Experimentally, BiNbO4 (Pnna) has a = 5.683, b = 11.717, c = 4.985 Å (diffraction, on the paper's own axes). According to HSEsol, bismutocolumbite (bismuth orthoniobate) has an a-axis length of 5.637 angstrom, a b-axis lattice constant of 11.627 angstrom and a cell length c of 4.957 angstrom.

According to r²SCAN+U, LiFeMo2O8 (lithium iron molybdenum oxide) (P-1) has a formation energy relative to the convex hull of 0.0 meV atom⁻¹ and a theoretical density of 3.97 g/cm³.

At the r2SCAN level, Ta3Al (Cmcm) shows a L* of 79, an a* value of -1, a color parameter b* of 4 and a colour coordinate C* (CIELAB) of 4.

Experimentally, unstrained Cu3PSe4 (Pmn21) has a band gap of 1.4 eV (powder, 295 K, diffuse reflectance). According to evGW0@r²SCAN, Cu3PSe4 (Pmn21) (+2% uniaxial strain along [100]) (remark: doubtful: the result may owe much to the strain of another method's geometry) has a calculated E_gap of 0.65 eV.

According to r²SCAN with HSE06 band edges, Ga vacancy in MgGa2SiAs4 (I-42m) (remark: further charges may be stable) has a (3+/+) defect level above the top of the valence band of 0.05 eV, a (3+/+) defect level below the bottom of the conduction band of 1.50 eV, a (+/2−) defect level above the top of the valence band of 0.70 eV, a (+/2−) defect level below the bottom of the conduction band of 0.85 eV, a (2−/3−) defect level above the top of the valence band of 1.11 eV and a (2−/3−) defect level below the bottom of the conduction band of 0.44 eV.

According to the RPA on formation and cohesion (on r²SCAN's orbitals), NiCuAl intermetallic (P-3m1) has a compound formation energy from RPA total energies of -0.35 eV/atom and a cohesive energy E_coh from ACFDT-RPA of 3.93 eV/atom.

According to r2SCAN, LaPd2Si (lanthanum palladium silicide) (Pnma) has a ρλ along the worst axis of 62.2 ×10⁻¹⁶ Ω m².

According to r2SCAN, CNTi2W2 (I-4m2) has an electronic density of states near the Fermi level (within about 0.2 eV) of 0.694 states/eV per atom, a ħω_p (directional average) of 2.714 eV, a Drude plasma frequency for light polarized in the basal plane of 2.997 eV, a free-carrier plasma energy in the c direction of 2.032 eV, a direction-averaged ρλ of 16.00 10⁻¹⁶ Ω m² and a basal-plane ρλ of 13.78 10⁻¹⁶ Ω m².